Computed values

Compound	Symmetry	Case	Theory	Remark	Result	experimental value
PrPd4Ag5	P4/mmm	-	r²SCAN	-	ρ_calc 10.49 g cm⁻³; E_hull (compound itself excluded from the hull) 17 meV atom⁻¹; density of states at the Fermi level 0.26 per eV per atom	-
La2MgSnO6	R-3	-	r²SCAN	-	high-frequency dielectric constant ε_∞ (r2SCAN) 4.28	-
mixed-valence perovskite CsAuI3	-	-	an optimally tuned hybrid (PBE-based)	-	tuned short-range Fock exchange fraction α 44.2 %; mean-square spread of the Wannier orbital chosen for optimal tuning 2.39 Å²	-
Ta2Os4BeSi	P4/mmm	-	r²SCAN	-	total magnetic moment per atom 0.00 μB per atom	-
Sr3Fe4O12	R3m	-	r²SCAN	-	total magnetic moment per atom 0.00 μB per atom	-
NaGaAs	P4/nmm	-	r²SCAN	-	ρ_calc 3.96 g cm⁻³; atomisation energy per atom 2.60 eV per atom; density of states at the Fermi level 0.202 per eV per atom	-
cubic gallium antimonide	-	(001) in-plane biaxial strain of -2%	PET-MAD-S 1.6 (machine-learned potential)	without LO-TO splitting	highest optical phonon frequency at Γ 229 cm-1	GaSb (F-43m): highest zone-centre phonon = 226 cm⁻¹ (by Raman scattering, on a bulk sample)
PtCuSn2	P-3m1	(11-20)-oriented surface, film thickness 6.2 Å	GGA-PBEsol	-	average nearest-neighbour interatomic distance 2.623 Å; film thickness measured between the outermost atomic centers 4.002 Å; closest atom–atom distance 2.614 Å	-
rock-salt MgSe	Fm-3m	-	r²SCAN	-	theoretical direct band gap 3.447 eV	MgSe (zinc blende, F-43m): band gap = 4.05 eV (300 K)
NbBi4	P4/mcc	-	r²SCAN+rVV10	-	ρ_calc 10.29 g cm⁻³; E_hull (compound itself excluded from the hull) 8 meV atom⁻¹; atomisation energy per atom 3.40 eV per atom; density of states at the Fermi level 0.44 per eV per atom	-
cubic antiperovskite Ca3NSb	-	[001] axis strained uniaxially by +3.6%	GGA-PBEsol	-	mean atomic volume 22.7 Å^3/atom	unstrained Ca3NSb (Pm-3m): volume = 22.87 Å³/atom (diffraction)
diamond cubic silicon	Fd-3m	-	vdW-DF-cx	-	mean atomic volume 20.6 Å^3/atom	volume = 20.02 Å³/atom (298 K, diffraction)
Rb2ThBr6	P21/c	-	r²SCAN+rVV10	-	formation enthalpy -2.02 eV per atom	-
YPb3	Pm-3m	-	r²SCAN	-	ρ_calc 10.28 g cm⁻³; E_hull (compound itself excluded from the hull) 17 meV atom⁻¹; atomisation energy per atom 3.51 eV per atom; density of states at the Fermi level 0.66 per eV per atom	-
Mn3Ni8Cu2Ga3	P4/mmm	-	r²SCAN	-	ρ_calc 8.61 g cm⁻³; atomisation energy per atom 4.23 eV per atom; density of states at the Fermi level 0.411 per eV per atom	-
Tl2CoVCl6	Pc	-	r²SCAN+U+rVV10	-	theoretical smallest direct band-gap energy E_g,dir 1.56 eV	-
YSeI	Pmmn	-	r²SCAN	-	CBM effective mass 0.95 m_e	-
Rb3MoI3Br3	R3c	-	r²SCAN+rVV10	-	maximum magnetic moment on an individual atom 2.21 μ_B; magnetization 0.00 T; min(E_non-FM) − E_FM -2 meV per magnetic atom	-
Cs2LiYBr6 (CLYB)	Fm-3m	-	r²SCAN	-	high-frequency dielectric constant ε_∞ (r2SCAN) 3.17	-
V2SbAsO6	R3	-	r²SCAN	-	formation enthalpy -2.01 eV per atom	-
PtSnSe	P2_13	-	r²SCAN	-	total magnetic moment per atom 0.00 μB per atom	-
PbSn2	Fm-3m	keeping the PtSn2 lattice	GGA-PBE	doubtful	DOS near E_F (about ±0.2 eV) 0.406 states/eV per atom	-
ZrPtS4	C2/m	ε = +1.6% along [001], all other strain components zero	PBE0@PBE	-	theoretical direct band gap 2.254 eV	-
La2Fe8Ni9	R-3m	-	r²SCAN	-	ρ_calc 7.99 g cm⁻³; atomisation energy per atom 4.64 eV per atom; density of states at the Fermi level 0.629 per eV per atom	-